Calculated properties

crystal & symmetry & theory & result & experiment \\
\hline
AgGaIBr₃ & P1 & r2SCAN+rVV10 shifted to the HSE06 gap & refractive index n (λ → ∞) 1.95; electronic dielectric constant 3.80; refractive index at 589 nm 2.01; long-wavelength Δn 0.059; optical anisotropy Δn (589 nm) 0.070; Abbe number (νd) 22 & - \\
BiNpBr₆ & C2/m & r2SCAN+rVV10 shifted to the HSE06 gap & refractive index n (λ → ∞) 2.12; electronic dielectric constant 4.49; refractive index at 589 nm 2.27; long-wavelength Δn 0.194; optical anisotropy Δn (589 nm) 0.379; threshold energy for direct absorption of 1 per micrometer 2.68 eV & - \\
orthorhombic perovskite KCdF₃ & - & r2SCAN shifted to the HSE06 gap & refractive index n (λ → ∞) 1.48; electronic dielectric constant 2.19; refractive index at 589 nm 1.49; long-wavelength Δn 0.001; optical anisotropy Δn (589 nm) 0.001; Abbe number (νd) 73 & refractive index = 1.46 (at 589 nm) \\
kappa-Ga₂O₃ & - & r2SCAN shifted to the HSE06 gap & refractive index n (λ → ∞) 1.89; electronic dielectric constant 3.56; refractive index at 589 nm 1.92; long-wavelength Δn 0.024; optical anisotropy Δn (589 nm) 0.023; Abbe number (νd) 44 & Ga2O3 (Pna21): refractive index = 1.94 (film, 185 nm, at 633 nm, spectroscopic ellipsometry); Ga2O3 (β, C2/m): electronic permittivity = 3.57 \\
AgCrF₅ & C2/m & r2SCAN+U shifted to the HSE06 gap & refractive index n (λ → ∞) 1.81; electronic dielectric constant 3.28; refractive index at 589 nm 2.17; long-wavelength Δn 0.524; optical anisotropy Δn (589 nm) 1.203; threshold energy for direct absorption of 1 per micrometer 2.37 eV & - \\
C8H8Cl4N4Zn & Cmcm & r2SCAN+rVV10 shifted to the HSE06 gap & refractive index n (λ → ∞) 1.83; electronic dielectric constant 3.36; refractive index at 589 nm 1.89; long-wavelength Δn 0.102; optical anisotropy Δn (589 nm) 0.121; Abbe number (νd) 19 & - \\
Ca₂CrNb₂O₈ & P1̄ & r2SCAN+U shifted to the HSE06 gap & refractive index n (λ → ∞) 2.11; electronic dielectric constant 4.47; refractive index at 589 nm 2.20; long-wavelength Δn 0.101; optical anisotropy Δn (589 nm) 0.117; Abbe number (νd) 14 & - \\
Cu4Sn7S16 & R3m & r2SCAN shifted to the HSE06 gap & refractive index n (λ → ∞) 3.15; electronic dielectric constant 9.94; refractive index at 589 nm 3.00; long-wavelength Δn 0.211; optical anisotropy Δn (589 nm) 0.086; threshold energy for direct absorption of 1 per micrometer 0.92 eV & - \\
Rb2HPO4 & P21 & r2SCAN shifted to the HSE06 gap & refractive index n (λ → ∞) 1.53; electronic dielectric constant 2.33; refractive index at 589 nm 1.54; long-wavelength Δn 0.023; optical anisotropy Δn (589 nm) 0.023; Abbe number (νd) 78 & - \\
LaBiCu₂O₂Te₂ & P4mm & r2SCAN shifted to the HSE06 gap & refractive index n (λ → ∞) 3.45; electronic dielectric constant 11.9; refractive index at 589 nm 3.74; long-wavelength Δn 0.294; optical anisotropy Δn (589 nm) 0.127; threshold energy for direct absorption of 1 per micrometer 0.73 eV & - \\
Ag₂SiTe₂Se & Cmc2₁ & r2SCAN+rVV10 shifted to the HSE06 gap & refractive index n (λ → ∞) 3.03; electronic dielectric constant 9.15; refractive index at 589 nm 3.31; long-wavelength Δn 0.197; optical anisotropy Δn (589 nm) 0.484; threshold energy for direct absorption of 1 per micrometer 1.49 eV & - \\
K₃UCl₆ & P2₁/c & r2SCAN+U shifted to the HSE06 gap & refractive index n (λ → ∞) 1.64; electronic dielectric constant 2.69; refractive index at 589 nm 1.68; long-wavelength Δn 0.008; optical anisotropy Δn (589 nm) 0.009; Abbe number (νd) 19 & - \\
C13H17NO2S & P-1 & r2SCAN+rVV10 shifted to the HSE06 gap & refractive index n (λ → ∞) 1.76; electronic dielectric constant 3.09; refractive index at 589 nm 1.81; long-wavelength Δn 0.396; optical anisotropy Δn (589 nm) 0.464; Abbe number (νd) 21 & - \\
RbK₂Ni₂F₇ & I4/mmm & r2SCAN+U shifted to the HSE06 gap & refractive index n (λ → ∞) 1.50; electronic dielectric constant 2.24; refractive index at 589 nm 1.51; long-wavelength Δn 0.001; optical anisotropy Δn (589 nm) 0.001; Abbe number (νd) 74 & - \\
C₄H₁₀N₈O₆Sr & P1̄ & r2SCAN+rVV10 shifted to the HSE06 gap & refractive index n (λ → ∞) 1.76; electronic dielectric constant 3.09; refractive index at 589 nm 1.84; long-wavelength Δn 0.511; optical anisotropy Δn (589 nm) 0.663; threshold energy for direct absorption of 1 per micrometer 2.99 eV & - \\
Na₃Ca₂SbS₆ & C2/m & r2SCAN shifted to the HSE06 gap & refractive index n (λ → ∞) 2.27; electronic dielectric constant 5.15; refractive index at 589 nm 2.66; long-wavelength Δn 0.076; optical anisotropy Δn (589 nm) 0.267; threshold energy for direct absorption of 1 per micrometer 1.96 eV & - \\